triclinic SrBi15Ti12O48 [P1] by HSE06 -> calculated band gap with spin-orbit coupling 0.78 eV
trigonal Ga4N2AsSb [P3m1] by PBEsol -> density 6.198 g/cm³, mean distance to the nearest neighbour 2.184 Å, lattice constant a 3.255 Å, lattice constant c 14.70 Å, mean distance from the Ga site to its first shell of neighbours 2.154 Å
rhombohedral Ti3Fe8Si [R3m] by r2SCAN -> nearest neighbours (Fe–Fe) 2.38 Å, nearest neighbours (Ti–Fe) 2.75 Å, nearest neighbours (Fe–Si) 2.77 Å
hexagonal Ba7Cl2F12 [P-6] by r2SCAN -> volume 19 Å³/atom
trigonal RbCaVBr6 [P312] by r2SCAN with spin–orbit coupling -> orbital moments (spins along c, V) 0.008 μB, orbital moments (spins along [1 −1 0], V) -0.033 μB
monoclinic NaC6O2Br4 [P21/c] by r2SCAN+rVV10 -> shear modulus 11.1 GPa, Young's modulus 27.5 GPa, Poisson ratio 0.24, density 3.26 g/cm³, hydrostatic bulk modulus 16.1 GPa, universal anisotropy index 1.3
orthorhombic Zr3RuO [Cmcm] by r2SCAN -> colour CIELAB (L*) 77, colour CIELAB (a*) 0.00, colour CIELAB (b*) 2, colour CIELAB (C*) 2
P63/mmc BN(0001) on P21/c LaVO4(011) by r2SCAN+rVV10 with HSE06 band edges -> valence offset (film less substrate) 1.20 eV, conduction offset (film less substrate) 1.60 eV
monoclinic MnNbSe4 [C2/m] by r2SCAN+rVV10 -> nearest neighbours (Mn–Se) 2.53 Å, nearest neighbours (Nb–Se) 2.57 Å
Hf3Be4C5 [R-3m] by r2SCAN -> logarithmic mean energy of the phonons that couple in r2SCAN 44.3 meV, product of λ and the phonons' mean square energy in r2SCAN 680 meV²
monoclinic HgZn2Te3 [Cc] by r2SCAN+rVV10 -> nearest neighbours (Zn–Te) 2.62 Å, nearest neighbours (Hg–Te) 2.81 Å
tetragonal Sr2GaSbO6 [I4/m] by r2SCAN -> mean electronic relative permittivity 3.985, long-wavelength refractive index (mean over directions) 1.996, birefringence (extraordinary less ordinary index) 0.007
trigonal Ti6O [P-31c] by r2SCAN -> volume 15 Å³/atom; vs experimental value: volume 15.49 Å³/atom (diffraction)
trigonal ZnS (zinc sulphide) [P3m1] by MACE-MPA-0 (machine-learned potential) -> volume 20 Å³/atom; vs experimental value: ZnS (8-layer polytype, P63mc): volume 19.71 Å³/atom (diffraction)
trigonal Mn2Co3Ga [P-3m1] by r2SCAN (remark: metallic, and in good metals electrons carry most of the heat) -> bulk over shear modulus 1.65, longitudinal sound speed 6.13 km/s, transverse sound speed 3.55 km/s, mean sound speed 3.94 km/s, Debye temperature 518 K, minimum lattice thermal conductivity 1.4 W/(m K)
monoclinic C12Br8N4S2 [C2/m], cell parameters taken from C12Cl8N4S2 by HISS+SOC (remark: doubtful: the gap is so narrow that the bands may be crossed or inverted) -> calculated band gap 0.1 eV
monoclinic LiCu2MnCl6 [C2/c] by r2SCAN+U -> site moments (Cu) -0.36 μB, site moments (Mn) 4.47 μB
Ba6BiAs2P [P21/c] by r2SCAN with spin–orbit coupling -> valence spin splitting 0.00 meV, valence spin splitting coefficient α 0.00 eV Å, conduction spin splitting 0.00 meV, conduction spin splitting coefficient α 0.00 eV Å
chalcopyrite CuGaTe2 [I-42d], +2% uniaxial strain along [100] by HISS+SOC -> lowest optical phonon at the zone centre (negative if imaginary) 60.78 cm⁻¹
triclinic C25H30Cl2FeN6O8 [P1] by r2SCAN+rVV10 -> distance to the next valence band 0.02 eV
MnPdAuZn [I-4m2] by r2SCAN -> net magnetic moment 0.0 μB/atom
tetragonal Ta4Nb5 [I4/mmm] by SOGGA -> density of states within about 0.2 eV of the Fermi level 1.430 states/eV per atom
orthorhombic SrScAgS3 [Cmcm] by r2SCAN -> lowest optical phonon at the zone centre (negative if imaginary) 48.29 cm⁻¹, mean electronic relative permittivity 6.595, long-wavelength refractive index (mean over directions) 2.568
rhombohedral LiRuO3(11-20) [R3c] by r2SCAN -> surface ionization energy 6.2 eV